First-principles data

crystal & symmetry & system & method & volume [Å³/atom] & experimental value \\
\hline
F$_{18}$H$_3$Li$_2$NaTi$_3$ & #1 & - & r²SCAN0 & 12.6 & - \\
C$_2$N$_3$Zr$_5$ & #139 & - & r²SCAN+rVV10 & 12.4 & - \\
Sc2O2S & P-3m1 & - & HSE06 hybrid DFT & 13.4 & Sc2O2S (P63/mmc): volume = 13.43 Å³/atom (diffraction) \\
BaMgMnO$_4$ & #107 & - & r2SCAN meta-GGA & 13.5 & - \\
Mg2VO3 & Immm & - & HSE06 hybrid DFT & 9.5 & - \\
black orthorhombic CsI$_3$Pb & - & - & r2SCAN meta-GGA & 46.6 & volume = 44.39 Å³/atom (293 K, diffraction) \\
C$_3$Fe$_2$Sc$_2$ & #12 & - & r2SCAN meta-GGA & 11.6 & - \\
A15 SiV$_3$ & - & +1.6% uniaxial strain along [111] & MACE-MPA-0 (machine-learned potential) & 12.8 & unstrained SiV3 (Pm-3n): volume = 13.03 Å³/atom (diffraction) \\
Nb$_6$RuV & #139 & - & r2SCAN meta-GGA & 16.8 & - \\
C$_3$Nb$_2$Ta$_2$Ti$_2$ & #12 & - & SevenNet-0 (machine-learned potential) & 13.9 & - \\
Fe$_5$Ti$_6$Zn & #71 & - & r2SCAN meta-GGA & 13.7 & - \\
Nb & Im-3m & - & r2SCAN meta-GGA & 18.0 & volume = 18.07 Å³/atom (diffraction) \\
CoV2O6 & Amm2 & - & r²SCAN+U & 14.8 & CoV2O6 (C2): volume = 11.12 Å³/atom (diffraction) \\
GeS$_4$Zn$_3$ & #25 & - & GGA-PBEsol & 21.0 & - \\
CuGaTe$_{1.25}$Se$_{0.75}$ & #122 & random alloy & r²SCAN+rVV10 & 24.8 & - \\
CaF$_4$In$_2$ & #139 & - & DFT-LDA & 15.6 & - \\